Simulation summary

r²SCAN run on AlRu₂Ti (I4/mmm, no. 139) finished: volume = 13.8 Å3/atom
r²SCAN-L run on Se (Pm3̄m, no. 221), pressurized to 1.5 GPa finished: volume = 22.3 Å3/atom; vs measured: Se (P21/c) at ambient pressure: volume 30.13 Å³/atom (diffraction)
PBEsol run on Bi₄Hf₂Ni₂Pd₂Ti (Pm, no. 6), pressurized to 8 GPa finished: volume = 18.8 Å3/atom
TM run on C₂CaO₆Sn (R3̄, no. 148) finished: volume = 13.1 Å3/atom